DFT results

compound  space group  case  theory  remark  result  lab value
hexagonal La2O3  P-3m1  Al on La's site next to a vacancy of O  DFT-HSE06  -  E$_{bind}$ for Fermi level at the host's own trapped hole's level (energy released on pairing) 0.03 eV; E$_{bind}$ for E$_{F}$ at midgap (energy released on pairing) 0.46 eV; E$_{bind}$ for E$_{F}$ at the CBM (energy released on pairing) 0.02 eV; E$_{bind}$ for neutral pair from neutral constituents (energy released on pairing) 0.07 eV  -
rhombohedral Zr$_{3}$VZn$_{8}$  R3m  -  r2SCAN with spin–orbit coupling  -  orbital moment μ$_{L}$ of V for spins parallel to the c axis -0.036 μ_B; V orbital magnetic moment (spin quantization axis along a) -0.038 μ_B  -
cubic TiTaMnCo  F$\bar{4}$3m  -  DFT-r2SCAN  -  local magnetic moment on Ti -0.11 μ_B; local magnetic moment on Ta -0.07 μ_B; local magnetic moment on Mn 0.16 μ_B; local magnetic moment on Co 1.33 μ_B  -
trigonal RbTlMoBr$_{6}$  P$\bar{3}$1c  -  r2SCAN+U+rVV10  -  energy above the convex hull 68 meV/atom; density ρ 4.40 g/cm^3; ΔE$_{f}$ with SOC -1.017 eV atom⁻¹  -
luzonite-type InGa$_{3}$P$_{4}$  -  -  r2SCAN shifted to the HSE06 gap  -  absorption coefficient at 589 nm from direct transitions 0.96 per μm; ideal PCE at 0.5 μm absorber thickness (direct transitions only) 18.8 %  -
orthorhombic Sm$_{3}$SbO$_{7}$  Cmcm  -  DFT-r2SCAN  -  bulk modulus B 165 GPa  -
rhombohedral Ag$_{4}$BiF$_{8}$  R$\bar{3}$m  -  DFT-r2SCAN  -  logarithmic volume derivative of the magnetic moment 0.03; bulk modulus B 25.4 GPa  -
rhombohedral MgHg$_{4}$S$_{3}$Te$_{2}$  R3m  -  DFT-r2SCAN  -  density ρ 6.681 g/cm^3; average nearest-neighbor distance 2.625 Å; a-axis length 4.353 Å; c 53.52 Å; mean distance between the mercury site and the 4 closest atoms 2.656 Å  -
tetragonal MgHg$_{3}$S$_{4}$  I$\bar{4}$2m  -  DFT-PBEsol  -  minimum optical phonon frequency ω$_{min}$ at the Γ point (imaginary modes negative) 27.57 cm⁻¹; Tr(κ$_{L}$)/3 at room temperature 1.040 W/m-K; κ$_{L}$ perpendicular to c at room temperature 1.061 W/m-K; Tr(κ$_{L}$)/3 at room temperature with zero isotopic mass variance 1.047 W/m-K  -
orthorhombic BaGd$_{2}$S$_{4}$  Pnma  Mössbauer signal from 155Gd nuclei  r2SCAN+rVV10  -  mean isomer shift δ with respect to a source in SmPd$_{3}$ 0.50 mm/s  -
tetragonal Zr$_{2}$Zn  I4/mmm  -  DFT-r2SCAN  -  bulk modulus B 104 GPa  -
orthorhombic In$_{2}$AlN$_{3}$  Cmc2$_{1}$  -  DFT-r2SCAN  -  volume per atom 13.6 Å³ per atom  -
cubic Bi$_{2}$O$_{3}$  Pa$\bar{3}$  ISPIN = 1  DFT-HSE06  -  formation enthalpy -1.09 eV atom⁻¹  Bi2O3 (P21/c): formation enthalpy -584 kJ/mol, or -1.21 eV/atom
monoclinic Eu$_{2}$Sn$_{3}$O$_{8}$  C2/m  -  DFT-r2SCAN  -  magnitude of the Eu spin magnetic moment with spin-orbit coupling 6.54 μ_B  -
tetragonal AgGaS$_{2}$  -  -  PBE0  -  volume per atom 21.7 Å³ per atom  volume 21.15 Å³/atom (diffraction)
RbBiTi2O6  C2/c  -  DFT-r2SCAN  -  average Bader volume of Rb 24.0 Å³; average Bader volume of Bi 23.4 Å³; average Bader volume of Ti 8.7 Å³; average Bader volume of O 18.7 Å³  -
monoclinic Dy$_{2}$Fe$_{12}$P$_{7}$  Pm  -  DFT-r2SCAN  4f moments left out  logarithmic volume derivative of the magnetic moment 1.74; bulk modulus B 125 GPa  -
Al1 Be2 Ga1 P6 Si2  P1  -  DFT-r2SCAN  doubtful  electron effective mass m* 0.34 m0  -
boron subarsenide (B$_{6}$As)  -  -  DFT-r2SCAN  -  average LO phonon energy 48 meV  -
monoclinic AgCl$_{2}$  C2/m  -  r2SCAN+rVV10  -  electric field gradient V$_{zz}$ at Ag -5.25 ×10²¹ V/m²; quadrupole asymmetry parameter for silver 0.23; electric field gradient V$_{zz}$ at Cl -14.0 ×10²¹ V/m²; quadrupole asymmetry parameter for chlorine 0.04; size of the Cl NMR quadrupolar coupling C$_{Q}$ 27.7 MHz; highest NQR transition frequency for Cl 13.8 MHz  -
CaPdF$_{6}$(01$\bar{1}$2) (R$\bar{3}$) grown on ScAl$_{3}$C$_{3}$(0001) (P6$_{3}$/mmc)  -  -  r2SCAN+rVV10  -  work of separation 4.18 J m⁻²; shortest interatomic distance across the interface 1.94 Å  -
Pm-3m MgAg(110) on Fm-3m Cu(111)  -  -  r2SCAN+rVV10  -  work of separation 2.52 J m⁻²; shortest interatomic distance across the interface 2.49 Å; contact potential -0.800 eV  -
monoclinic La$_{4}$GeBi  C2/c  -  DFT-r2SCAN  -  energy above the convex hull 108 meV/atom; atomization energy per atom 4.39 eV atom⁻¹; density ρ 7.08 g/cm^3; ΔE$_{f}$ with SOC -0.732 eV atom⁻¹  -
rhombohedral ScSnO$_{2}$  R$\bar{3}$m  -  DFT-r2SCAN  -  ħω_p (intraband, unscreened) 6.01 eV; lowest bare plasma energy over all polarisations 1.08 eV; lowest-energy plasmon 3.33 eV; transparency bandwidth above the plasmon resonance 0.00 eV; −ε′/ε″ (633 nm) 6.1; fraction of incident sunlight absorbed by an opaque specimen 35 %  -
microcline KAlSi$_{3}$O$_{8}$  -  -  DFT-HSE06  -  high-frequency relative permittivity 2.27; n 1.51; linear birefringence 0.008; reflectivity below the band gap 0.041; electronic polarizability volume 12.9 Å³ per formula unit  refractive index 1.53 (microcline, at 589 nm), size of the birefringence 0.007 (microcline, at 589 nm)
cubic Mg$_{2}$FeH$_{6}$  Fm$\bar{3}$m  -  DFT-r2SCAN  -  position of the strongest infrared absorption band 1856 cm⁻¹; intensity of the strongest IR band 2656 km/mol; total integrated IR intensity 4605 km/mol; highest longitudinal-optic (LO) polar mode frequency 1896 cm⁻¹  -
double perovskite Sr$_{2}$YOsO$_{6}$  -  -  DFT-r2SCAN  -  average on-site IFC (Sr) 97 N/m; average on-site IFC (Y) 268 N/m; average on-site IFC (Os) 640 N/m; average on-site IFC (O) 185 N/m  -
beta-DyAl3  R-3m  -  DFT-PBEsol  -  G-modulus 65 GPa; Young's modulus 155 GPa  -
cubic V$_{3}$Al$_{2}$C  P4$_{1}$32  -  DFT-r2SCAN  -  formation enthalpy -0.47 eV atom⁻¹  -
hexagonal Sc$_{6}$ZnP$_{2}$  P$\bar{6}$2m  -  DFT-r2SCAN  -  scandium 3d occupation number per atom 2.0; normalized first moment of the occupied Sc 3d projected density of states about E$_{F}$ -1.68 eV; zinc 3d occupation number per atom 9.9; normalized first moment of the occupied Zn 3d projected density of states about E$_{F}$ -7.27 eV; phosphorus 3p occupation number per atom 4.2; normalized first moment of the occupied P 3p projected density of states about E$_{F}$ -3.73 eV  -
ML gallium selenide on a copper(110) electrode  -  -  r2SCAN+rVV10 with HSE06 band edges  this method failed a lab check: a barrier's change between two contacts, against spectra  n-type SBH 0.663 eV; p-type SBH 2.32 eV  -
orthorhombic PtGeSe  Pca2$_{1}$  -  DFT-r2SCAN  -  hole Fröhlich mass 0.34 m0; electron effective mass in the Fröhlich model 0.18 m0  -